Calculated properties

1. CdSb2 [P21/c]: r2SCAN+rVV10 bulk modulus K 39 GPa
2. Sr3Au2Ge4 [C2/m]: DFT (r2SCAN) bulk modulus K 59 GPa
3. Zr3TiRu4 intermetallic [No. 47]: DFT (r2SCAN) bulk modulus K 198 GPa
4. CaHfRh2 [P4/mmm]: DFT (r2SCAN) bulk modulus K 113 GPa
5. holmium sulfide (Ho5S7) [No. 12]: DFT (r2SCAN) bulk modulus K 86 GPa
6. gallium titanium nitride (GaTiN2) [No. 123]: DFT (r2SCAN) bulk modulus K 245 GPa
7. strontium tantalum vanadium oxide (SrTa2V2O11) [No. 9]: r2SCAN+U bulk modulus K 65 GPa
8. MgPdCuIn intermetallic [No. 216]: DFT (r2SCAN) bulk modulus K 108 GPa
9. CsNbO3 [R3m]: DFT (LDA) (remark: doubtful: the cell is unstable against strain in DFT) bulk modulus K 110 GPa
10. Ag2AsPS4 [No. 1]: r2SCAN+rVV10 bulk modulus K 25 GPa
11. Pt3Pd4 intermetallic [No. 146]: DFT-PBEsol bulk modulus K 241 GPa
12. PbAl2Si2O8 [P-3]: DFT (r2SCAN) bulk modulus K 102 GPa [measured: PbAl2Si2O8 (monoclinic feldspar, C2/c): bulk modulus = 76.4 GPa (single crystal, 300 K, single-crystal XRD in diamond-anvil cell)]
13. Sr2As2O7 [No. 12]: DFT (r2SCAN) bulk modulus K 74 GPa
14. C6H12CaN4O9S2 [No. 2]: r2SCAN+rVV10 bulk modulus K 31 GPa
15. Na5P3O10 [No. 15]: DFT (r2SCAN) bulk modulus K 43 GPa
16. rocksalt SrO: DFT-PBEsol bulk modulus K 94 GPa [measured: bulk modulus = 91 GPa (halite, 298 K, isothermal)]